Computed values

formula, symmetry, case, experiment, method, result
MnLiO2, #59, -, "highest zone-centre phonon = 657 cm⁻¹ (powder, Raman)", "harmonic phonons (r2SCAN+U, with PBE+U's Born charges)", "vibrational contribution to the entropy at T = 298 K from r2SCAN with a Hubbard U correction 68.8 J/(mol K); r2SCAN+U frequency of the lowest cell-doubling zone-boundary phonon (imaginary modes listed as negative) 84 cm^-1; high-to-low edge ratio of the lowest vibrational band gap in r2SCAN with a Hubbard U correction (1 if no gap exists) 1; r2SCAN+U wavenumber of the highest optical mode at Γ excluding the non-analytical term 658 cm^-1; largest imaginary phonon frequency (r2SCAN+U, reported as negative, 0 if none) 0 cm^-1; r2SCAN+U frequency of the lowest zone-center optical mode (imaginary reported as negative) 94 cm^-1"
Ru7Sc4Ge6, #229, -, -, "PBEsol, quasi-harmonic to first order, at constant pressure, with the electrons' part, if any", isobaric heat capacity C_p at 300 K (PBEsol) 413 J/(mol K)
Y3PbC, Pm-3m, -, -, PET-OMAD-S (machine-learned potential), lowest Γ-point phonon frequency excluding acoustic modes (imaginary reported as negative) 87.74 cm^-1; mean coefficient of linear thermal expansion at T = 300 K 11.27 ppm/K; Grüneisen coefficient at a temperature of 300 K 1.611; molar heat capacity at constant pressure and 300 K 116.05 J/(mol K); entropy at 298.15 K 173.95 J/(mol K)
Li2NiO2, P-3m1, -, -, "PBEsol, harmonic", "ω_upper/ω_lower for the first phonon band gap (PBEsol, 1 if none) 1; PBEsol zero-point energy 72.2 meV per atom; harmonic lattice entropy at 298 K from PBEsol phonons 76.5 J/(mol K); harmonic C_v(298 K) from PBEsol 92.5 J/(mol K)"
rocksalt PbPo, -, -, -, "r2SCAN+rVV10, harmonic", ratio of upper to lower edge energy of the lowest-energy phonon gap with the r2SCAN meta-GGA (taken as 1 if gapless) 1; zero-point energy (r2SCAN) 10.7 meV per atom; r2SCAN vibrational entropy at 298 K 118.0 J/(mol K); harmonic heat capacity C_V at 298 K (r2SCAN) 49.6 J/(mol K)
SnAuNa2, #216, -, -, DFT (PBEsol), lowest Γ-point phonon frequency excluding acoustic modes (imaginary reported as negative) 68.37 cm^-1; mean coefficient of linear thermal expansion at T = 300 K 35.15 ppm/K; Grüneisen coefficient at a temperature of 300 K 2.379; molar heat capacity at constant pressure and 300 K 104.64 J/(mol K); entropy at 298.15 K 177.48 J/(mol K)
AlB2, #191, -, standard entropy = 34.73 J/(mol K) (298.15 K), "PBEsol, harmonic", "ω_upper/ω_lower for the first phonon band gap (PBEsol, 1 if none) 1; PBEsol zero-point energy 93.4 meV per atom; harmonic lattice entropy at 298 K from PBEsol phonons 36.3 J/(mol K)"
Zn17Tm2, #166, -, -, "r2SCAN, quasi-harmonic to first order, at constant pressure, with the electrons' part, if any", C_p(300 K) from r2SCAN 473 J/(mol K)
3R-AlCuO2, -, -, "linear thermal expansion coefficient = 11.2 10⁻⁶/K (delafossite, along a, 298 to 1273 K), linear thermal expansion coefficient = 11 10⁻⁶/K (delafossite, along a), linear thermal expansion coefficient = 4.1 10⁻⁶/K (delafossite, along c, 298 to 1273 K)", DFT (PBEsol), lowest Γ-point phonon frequency excluding acoustic modes (imaginary reported as negative) 153.4 cm^-1; mean coefficient of linear thermal expansion at T = 300 K 6.627 ppm/K; basal-plane linear expansion coefficient α_⊥ at 300 K 9.179 ppm/K; CTE ∥ c at 300 K 1.522 ppm/K; Grüneisen coefficient at a temperature of 300 K 1.174; molar heat capacity at constant pressure and 300 K 71.28 J/(mol K)
ordered Mg0.5Cd0.5Se, #166, -, -, DFT (PBEsol), lowest Γ-point phonon frequency excluding acoustic modes (imaginary reported as negative) 69.16 cm^-1; mean coefficient of linear thermal expansion at T = 300 K 17.99 ppm/K; basal-plane linear expansion coefficient α_⊥ at 300 K 18.50 ppm/K; CTE ∥ c at 300 K 16.96 ppm/K; Grüneisen coefficient at a temperature of 300 K 1.973; molar heat capacity at constant pressure and 300 K 49.58 J/(mol K)
LaC6, #166, element: La, -, "PBEsol, harmonic", "ω_upper/ω_lower for the first phonon band gap (PBEsol, 1 if none) 1; PBEsol zero-point energy 139.5 meV per atom; harmonic lattice entropy at 298 K from PBEsol phonons 82.6 J/(mol K); harmonic C_v(298 K) from PBEsol 82.6 J/(mol K); PBEsol lanthanum phonon band center 92 cm^-1; PBEsol rms displacement of La along one axis at 298 K 0.099 Å"
zincblende CuI, -, -, "linear thermal expansion coefficient = 19.2 10⁻⁶/K, heat capacity = 54.06 J/(mol K) (298.15 K), standard entropy = 96.6 J/(mol K) (298.15 K, from the low-temperature data reported by King et al.)", DFT (PBEsol), mean coefficient of linear thermal expansion at T = 300 K 13.18 ppm/K; Grüneisen coefficient at a temperature of 300 K 1.292; molar heat capacity at constant pressure and 300 K 49.28 J/(mol K); entropy at 298.15 K 88.70 J/(mol K)